First-principles data

Within DFT-r2SCAN, BaSr2WO6 (P21/c) is found to have a r²SCAN energy gap without spin-orbit interaction of 3.35 eV.
Ni$_{2}$Cu$_{7}$ (P$\bar{3}$1m, trigonal) was studied in DFT-r2SCAN, where its magnetic moment per atom equals 0.0 μB per atom.
Within DFT-r2SCAN, RuIrO$_{4}$ (Cmmm, orthorhombic) is found to have a magnetic moment per atom of 0.0 μB per atom.
Within r²SCAN+rVV10 with HSE06 band edges, Pt(111) on ZnO(10−10) (wurtzite structure) is found to have a Schottky barrier to the conduction band of 0.77 eV. Experimentally, Pt on ZnO has a Schottky barrier for electrons of 0.75 eV (high vacuum-cleaved surface).
Within rev-vdW-DF2, Ti$_{5}$WZn$_{2}$ (I4/mmm, tetragonal) is found to have an atomic volume of 16 A^3/atom.
IrPTe (P2$_{1}$3, cubic) was studied in DFT-HSE06, where its E$_{form}$ equals -0.7 eV/atom.
Within DFT-r2SCAN, Na$_{3}$BP$_{2}$ (P2$_{1}$/c, monoclinic) is found to have an atomic volume of 23 A^3/atom. Experimentally, it has a volume of 23.12 Å³/atom (diffraction).
The H interstitial in alpha-molybdenum(VI) oxide (reservoirs: phases into which the host would decompose) was studied in r²SCAN+rVV10 with HSE06 band edges (remark: further charges may be stable), where its formation energy (E$_{F}$ = E$_{g}$/2) equals -0.02 eV.
Within DFT-r2SCAN, Mg$_{2}$ZnWN$_{4}$ (I$\bar{4}$2m, tetragonal) is found to have an electron density-of-states effective mass of 0.82 m0, an electron effective density of states (Nc) at 300 K of 1.9e+19 per cm³, an energy separation to the next conduction band of 1.43 eV, a hole effective mass m$_{h}$* of 1.4 m0, a hole density-of-states effective mass of 3.9 m0 and an effective valence band density of states (300 K) of 1.9e+20 per cm³.
scheelite-type BaMoO4 (I41/a) was studied in DFT-HSE06, where its calculated direct gap E$_{g}$^dir equals 5.59 eV. When it is measured, the optical gap is 4.5 eV (scheelite, powder, ball-milled 5 h at 500 rpm, crystallite size 24 nm, UV-Vis absorption).
melt-quenched amorphous Si$_{0.87}$B$_{0.13}$O$_{1.935}$ was studied in r²SCAN+rVV10 (remark: a learned potential made the glass; the cells have voids), where its ion-clamped dielectric constant equals 2.10 and its static dielectric constant equals 3.67.
The (33$\bar{1}$) facet of Mg$_{2}$CdTe$_{3}$ (Cc, monoclinic) was studied in DFT-r2SCAN, where its E$_{surf}$ equals 0.3 J/m².
Within DFT-r2SCAN, Sr3Sc2O5Se (P4/mmm) is found to have a scandium electric field gradient (V$_{zz}$) of 6.90 ×10²¹ V/m², a Sc-site field-gradient asymmetry parameter of 0.00, a magnitude of e²qQ/h at the Sc site of 36.7 MHz, a max. NQR freq. (Sc) of 7.86 MHz, a selenium electric field gradient (V$_{zz}$) of 6.09 ×10²¹ V/m² and a Se-site field-gradient asymmetry parameter of 0.00.
Na2Tm2B2TeO10 (P21/c) was studied in r²SCAN shifted to the HSE06 gap, where its index of refraction at 589 nm for light polarized 5° from the c-axis equals 1.76, its real part of the refractive index for E ∥ b at 589 nm equals 1.77 and its refractive index n for 589 nm light polarised nearly normal to the b–c plane equals 1.78.
Nb5Se4 (I4/m) was studied in PET-OMAD-S (machine-learned potential), where its atomic volume equals 18 A^3/atom.
ZrAuIn (P$\bar{6}$2c, hexagonal) was studied in DFT-r2SCAN, where its atomic volume equals 20 A^3/atom.
Within DFT-r2SCAN, Mn$_{6}$NiRh (P4/mmm, tetragonal) is found to have a Bader partial charge averaged over Mn sites of 0.32 e, a Bader partial charge averaged over Ni sites of -0.74 e and a Bader partial charge averaged over Rh sites of -1.19 e.
Na$_{2}$CrTi$_{2}$Se$_{6}$ (P$\bar{1}$, triclinic) was studied in DFT-r2SCAN, where its E$_{form}$ equals -1.3 eV/atom.
RbNaCo$_{2}$Cl$_{6}$ (C2/c, monoclinic) was studied in r²SCAN+U+rVV10, where its magnetic moment per atom equals 0.0 μB per atom.
Within DFT-r2SCAN, Mg$_{3}$WO$_{6}$ (P2$_{1}$/c, monoclinic) is found to have an electron m* at 11° relative to the a axis of 1.4 m0, an electron mass 11° off the ab-plane normal of 1.6 m0 and an electron effective mass along b of 2.5 m0.
Within DFT-r2SCAN, Ta$_{3}$BC$_{2}$ (Pmmm, orthorhombic) is found to have a calculated VBM–CBM gap of 0.0 eV.
Within DFT-r2SCAN, Zr2FeCo (P4/mmm) is found to have a nearest-neighbour bond length d(Zr–Co) of 2.77 angstrom and a nearest-neighbour bond length d(Zr–Fe) of 2.77 angstrom.
KFeCl$_{3}$ (Pnma, orthorhombic) was studied in r²SCAN+U, where its average on-site force constant of K equals 29 N/m, its average on-site force constant of Fe equals 94 N/m and its average on-site force constant of Cl equals 62 N/m.
C$_{10}$H$_{10}$CoN$_{4}$O$_{4}$ (P2$_{1}$/c, monoclinic) was studied in r²SCAN+rVV10, where its E_above_hull equals 186 meV atom⁻¹, its cohesion energy equals 5.02 eV/atom and its mass per unit volume equals 2.10 g/cm³.